Simulation summary

Crystal & Space group & System & expt. & Method & Average volume per atom [Å³ per atom] \\
\hline
B1 AgF & - & - & volume 14.89 Å³/atom (diffraction) & LDA & 13.7 \\
Cu3AsSe3S & R3m, no. 160 & - & - & PET-MAD-S 1.6 (machine-learned potential) & 20.6 \\
CsInBiH & P3m1, no. 156 & -2% biaxial strain in the (0001) plane & - & HSE06 & 33.0 \\
NiAs-type TiSe & P63/mmc & - & volume 17.06 Å³/atom (diffraction) & HSE06 & 16.7 \\
La4Sc3AlO12 & P-1 & - & - & r²SCAN & 12.7 \\
Ba2AmTaO6 & C2/m, no. 12 & - & - & r²SCAN & 15.7 \\
ScSiTe & P-3m1, no. 164 & - & - & r2SCAN+rVV10 & 24.2 \\
Ti2V4In3C3 & C2/c & - & - & r²SCAN & 13.8 \\